We ran Stillinger-Weber (force field) on Cd$_4$TeS$_3$ (space group P$\bar{4}$3m) (under uniaxial strain of +1.6% in the [111] direction) and found that its lowest optical-branch frequency at the BZ center (negative for an imaginary mode) is 102.0 cm⁻¹.
We ran r2SCAN meta-GGA on MoAsP (space group Cmc21) and found that its E$_{form}$ is -0.4 eV/atom.
We ran AM05 on fcc Cu and found that its volume is 11 Å³ per atom. Experimentally, it has a volume of 11.81 Å³/atom (diffraction).
When Cd7In2Te10 (space group C2) is calculated with r2SCAN+rVV10, the m$_h$* along the heaviest direction is 1.20 m₀, the energy separation to the next band at the valence band maximum is 0.00 eV, the closest approach in energy of the next band to the lowest conduction band in the vicinity of the CBM is 0.50 eV, the smallest energy separation to the next band among states near the valence band maximum is 0.00 eV, the magnitude of the exchange splitting of the conduction band edge is 0.00 eV and the depth of the highest opposite-spin valence state below the valence band maximum is 0.00 eV.
When Ga$_2$Se$_5$ (space group P2$_1$) is calculated with r2SCAN+D4, the volumetric mass density is 4.46 g/cm³ and the E$_{compound}$ − E$_{competing}$ phases is 45 meV/atom.
When Hg$_4$O$_2$BrF (space group C2) is calculated with r2SCAN+rVV10, the magnetic moment is 0.0 μ_B/atom.
When Rb$_2$PdTe$_2$ (space group Immm) is calculated with DFT (PBE), the volumetric mass density is 4.84 g/cm³, the E$_{compound}$ − E$_{competing}$ phases is -14 meV/atom and the E$_{coh}$ is 2.82 eV/atom.
When AgCaCl$_3$ (space group Cmcm) is calculated with r2SCAN meta-GGA, the volume is 24 Å³ per atom.
We ran r2SCAN+rVV10 on Zn(OH)$_2$ (space group P$\bar{3}$m1) and found that its volumetric mass density is 4.18 g/cm³ and its E$_{compound}$ − E$_{competing}$ phases is 17 meV/atom. Measurements on it find a density of 4 g/cm³ (CdI2 type (C6), high-pressure form, powder, synthesised above 120 kbar at 400 C).
When LiGaO$_2$ (space group I$\bar{4}$2d) is calculated with r2SCAN meta-GGA, the largest squared coupling factor of the longitudinal thickness mode is 3.0 %, the maximum longitudinal piezoelectric coefficient d$_{33}$ is 3.9 pC/N, the piezoelectric coefficient e$_{33}$ along the direction of its maximum is 0.60 C/m², the largest thin-film transverse piezoelectric coefficient e31,f is 0.58 C/m², the largest g$_{33}$ over all crystal orientations is 63.9 mV m/N and the maximum energy harvesting figure of merit e$_{31}$,f²/ε is 5.4 GPa.
We ran DFT (PBEsol) on AlB2-type MgB2 (space group P6/mmm) (-2.4% biaxial strain in the (11-20) plane) and found that its lowest optical-branch frequency at the BZ center (negative for an imaginary mode) is 361.2 cm⁻¹ and its electron mean free path (EMFP) at room temperature is 22.50 nm.
When CaZn$_2$AsP (space group P3m1) is calculated with r2SCAN meta-GGA, the volume is 20 Å³ per atom.
When Pb2ZnTe3 (space group P-3m1) is calculated with DFT (PBEsol), the volumetric mass density is 8.078 g/cm³, the mean nearest-neighbor separation is 3.043 angstrom, the lattice parameter along the a axis is 4.341 angstrom, the lattice constant c is 10.87 angstrom and the ⟨d$_{NN}$⟩ (Zn site, 6-fold coordination) is 2.908 angstrom.
We ran DFT (PBEsol) on B32 LiZn and found that its electron-phonon coupling constant λ is 0.421 and its electron mean free path (EMFP) at room temperature is 11.95 nm.
We ran r2SCAN meta-GGA on BaNiRuAs2 (space group I-4m2) and found that its volumetric mass density is 7.16 g/cm³, its E$_{compound}$ − E$_{competing}$ phases is 38 meV/atom, its E$_{coh}$ is 4.49 eV/atom and its DOS at E$_F$ is 0.67 per eV per atom.
When rock-salt InN (space group Fm-3m) (on the lattice of ScN) is calculated with DFT-LDA, the theoretical minimum direct band gap is 2.099 eV. When unstrained InN (P63mc) is measured, the band gap is 0.7 eV (300 K, direct).